DFT results

V6InSn [Pm-3], double counting: fixed, bands: pbesol, kelvin: 600 by PBEsol+DMFT at 600 K with a fixed double counting, paramagnetic => paramagnetic DMFT band gap 0.0 eV, DMFT mass enhancement 1.58, γ_DMFT per f.u. 65.2 mJ/(mol K²), DMFT long-time local moment along one axis in the paramagnetic state, maximum over sites 0.63 Bohr magnetons, largest instantaneous local magnetic moment along one axis from DMFT 2.04 Bohr magnetons
Nb3PTe3 [P63/m] by DFT (r2SCAN) => Nb 4d contribution to N(EF) in states per eV per Nb atom 0.71, P 3p contribution to N(EF) in states per eV per P atom 0.074, Te 5s contribution to N(EF) in states per eV per Te atom 0.006, Te 5p contribution to N(EF) in states per eV per Te atom 0.14
Rb2SbF5 [Cmcm] by DFT (r2SCAN) (remark: without LO-TO splitting) => top zone-centre optical mode 541 cm^-1
film of NiB (010) on K2Pt (110) by r2SCAN+rVV10 with HSE06 band edges (remark: this method failed a lab check: a barrier's change between two metals on one substrate) => n-SBH 0.50 eV, p-SBH 1.32 eV
cotunnite-type PbBr2 by r2SCAN+rVV10 shifted to the HSE06 gap => index of refraction along a at a wavelength of 589 nm 2.46, nb(589 nm) 2.51, refractive index along the c axis at 589 nm 2.46; vs experiment: refractive index = 2.53 (white light)
LaIrCuAl5 [Imm2] by DFT (r2SCAN) => n(Cu 3d) per atom summed over filled states 9.7, EF-referenced center of mass of the occupied Cu 3d partial DOS -4.16 eV, n(Al 3p) per atom summed over filled states 2.2, EF-referenced center of mass of the occupied Al 3p partial DOS -3.66 eV
Nb3Mo [Fm-3m], (331)-oriented surface by DFT (r2SCAN) => work function 4.13 eV
BeGa2SiN4 [Pc], (230)-oriented surface by DFT (r2SCAN) (remark: may be polar) => γ_surf 1.97 J/m^2
YGaO3 [P4mm], lattice fixed to that of BiGaO3 by TASK => computed E_gap 4.82 eV
Sr3WN4 [Pmn21], Ce-for-Sr substitution, 4b site (0.24, 0.33, 0.5) by hybrid DFT (HSE06) (remark: further charges may be stable) => (+1/+2) level relative to the valence band maximum 0.77 eV, (+1/+2) level's depth below the conduction band minimum 2.36 eV, (0/+1) level relative to the valence band maximum 2.83 eV, (0/+1) level's depth below the conduction band minimum 0.30 eV
NaAu(CN3S2)2·3H2O [P-1], (010)-oriented surface, terminated by H over H and O by r2SCAN+rVV10 => γ_surf 0.23 J/m^2
KTlCO3 [P-3m1] by G0W0 from r2SCAN => computed Eg (G0W0) 4.14 eV
Y2NiS [Cmcm] by DFT (r2SCAN) => L* (CIELAB colour) 76, CIE a* 4, color parameter b* 9, chroma in the CIE L*a*b* colour space 10
RbNiAsF6 [P3] by r2SCAN+U => electron density-of-states effective mass 12 m₀, effective density of states at the conduction band edge at 300 K 1.1e+21 cm^-3, spacing of the two lowest conduction bands in the spin channel of the CBM 0.08 eV, spin splitting between the conduction band edges 0.79 eV, hole mass 13 m₀, hole density-of-states effective mass 13 m₀
Ti2TaMo3 [P3m1] by TASK => electronic DOS in a window of about ±0.2 eV centered on the Fermi energy 0.948 states/eV per atom
Zn2MoO4(TeO3) [P21], on the r2SCAN structure by PBEsol-1/2 => computed E_gap 3.98 eV
Sr3Pt4Al4 [I-43m] by DFT (r2SCAN) => atomic volume 22.0 Å³/atom
CsLaZnTe3 [Cmcm], electrons by r2SCAN + SOC => maximum power factor per unit relaxation time (PF/τ) at 300 K 7.4 ×10¹⁰ W/(m K² s), maximum power factor per unit relaxation time (PF/τ) at 600 K 15 ×10¹⁰ W/(m K² s), maximum power factor per unit relaxation time (PF/τ) at 900 K 23 ×10¹⁰ W/(m K² s)
Ca3Ni2Ga9 [Immm] by DFT (r2SCAN) => ΔHf -0.48 eV per atom
NbPd6Cu [Cmmm], P4/mmm order by PET-OMat-S (machine-learned potential) => atomic volume 15.1 Å³/atom
Y2RhIr3Ge4 [P-4m2] by DFT (r2SCAN) => ρλ product along the least favorable axis 43.9 ×10⁻¹⁶ Ω m²
NiGa2O4 [Imma], 300 K by r2SCAN+U => a-axis lattice thermal conductivity 36 W m⁻¹ K⁻¹, lattice thermal conductivity along [010] 35 W m⁻¹ K⁻¹, lattice part of the thermal conductivity along c 37 W m⁻¹ K⁻¹; vs experiment: NiGa2O4 (alloy, Fd-3m): thermal conductivity = 4 W/(m K) (film, 40 nm, 295 K, time-domain thermoreflectance), thermal conductivity = 9 W/(m K) (film, 50 nm, 295 K, time-domain thermoreflectance)
Ti2RuPdSb2 [I-42d] by r2SCAN shifted to the HSE06 gap => long-wavelength refractive index 4.23, high-frequency relative permittivity 17.9, 589 nm refractive index 5.85, static electronic birefringence 0.017, optical anisotropy Δn (589 nm) 0.386, photon energy hν at the 1 per micron onset of direct absorption 1.46 eV
K2Ga3 [I4/mmm] by DFT (r2SCAN) (remark: without LO-TO splitting) => top zone-centre optical mode 278 cm^-1
amorphous Al77Ge13B10 oxide by r2SCAN+rVV10 (remark: a learned potential made the glass) => Cahill-Pohl lower limit to the thermal conductivity at 300 K 1.4 W m⁻¹ K⁻¹, high-temperature amorphous limit of thermal conductivity (Cahill–Pohl) 1.8 W m⁻¹ K⁻¹, longitudinal sound velocity 7.38 km s⁻¹, vT 4.08 km s⁻¹
Ag8GeS6 [Pna21] by optB86b-vdW (remark: it relaxed far from the starting structure) => atomic volume 19.8 Å³/atom; vs experiment: volume = 19.99 Å³/atom (diffraction)
BaAuZn2Ga [I4mm] by DFT (r2SCAN) => density of states at the Fermi energy including spin-orbit interaction 0.48 per eV per atom
CrNpCl6 [C2/m] by r2SCAN+U+rVV10 => n(Cr 3d) per atom summed over filled states 4.4, mean energy of the filled chromium 3d states measured from the valence band edge -3.80 eV, n(Np 6d) per atom summed over filled states 1.7, n(Np 5f) per atom summed over filled states 4.2, mean energy of the filled neptunium 5f states measured from the valence band edge -0.52 eV, n(Cl 3p) per atom summed over filled states 5.4
Bi4Sb2Se4Te5 [Cm], sheet, 2 layers by DFT (LDA) => cleavage energy Ecl 0.26 J/m^2
TlAgCd2Se4 [Cm] by r2SCAN+rVV10 => atomic volume 28.5 Å³/atom
NbNiSi [Pnma] by DFT (r2SCAN) => elastic tensor component C11 371 GPa, elastic tensor component C12 164 GPa, elastic tensor component C13 123 GPa, elastic tensor component C22 329 GPa, elastic tensor component C23 179 GPa, elastic tensor component C33 362 GPa
kyanite-type Al2GeO5, Al-site vacancy, crystallographic site 2i, (x, y, z) = (0.04, 0.32, 0.3) by r2SCAN with HSE06 band edges (remark: further charges may be stable) => PL FWHM (300 K, electron capture, initial charge -2) 0.79 eV